Task: estimate the r2SCAN result for Pd₄AuZn₅ in #123.
Answer: imaginary part of the interband dielectric function at 3 eV 7.1 and imaginary part of the interband dielectric function at 5 eV 5.9

Task: estimate the r2SCAN result for Y3Zn2Al4 in C2/m.
Answer: optical absorption per unit volume of a small spherical particle in water between 400 and 700 nm 15 μm²/μm³ and optical absorption per unit volume of a small spherical particle in water between 700 and 1350 nm 6.8 μm²/μm³

Experiment gives TaTe2 (C2/m) a = 14.76, b = 3.63, c = 9.32 Å (X-ray diffraction at room temperature, on the paper's own axes). Experiment gives TaTe2 (monoclinic, C2/m) at ambient pressure a density of 9.4 g/cm³ (298 K).
Task: estimate the r2SCAN+D3(BJ) result for 1T'-tantalum ditelluride in #12 (at 1.5 GPa).
Answer: unit cell dimension a 14.55 angstrom, lattice constant b 3.636 angstrom, lattice constant c 9.296 angstrom, crystal density 9.427 g/cm^3, average distance from each atom to its closest neighbor 2.728 angstrom and shortest Ta–X distance (X in the first shell) 2.657 angstrom

Task: estimate the r2SCAN result for CaZn₂Sn₂ in #11.
Answer: real dielectric function ε1(633 nm) 7.6 and imaginary relative permittivity (2nk) at 633 nm 25

Q: What does r2SCAN give for LiYbAs in #62?
A: The real dielectric function ε1(633 nm) is 8.3 and the imaginary relative permittivity (2nk) at 633 nm is 3.3.

Q: What does r2SCAN give for Fe-Y-Co-Ga glass (19 at.% Y, 17 at.% Co and 16 at.% Ga, balance Fe) (remark: a learned potential made the glass; this method failed its lab check)?
A: The phonon thermal conductivity at room temperature is 0.65 W/(m K).

Task: estimate the B3LYP result for Sn₂Sb₂Te₃Se₂ in #8.
Answer: mean atomic volume 35.9 Å³/atom

Task: estimate the PET-OMAD-S+D3(BJ) (machine-learned potential) result for BiSb₃Se₆ in #6.
Answer: lowest optical phonon frequency at Γ (imaginary shown as negative) 49.93 cm⁻¹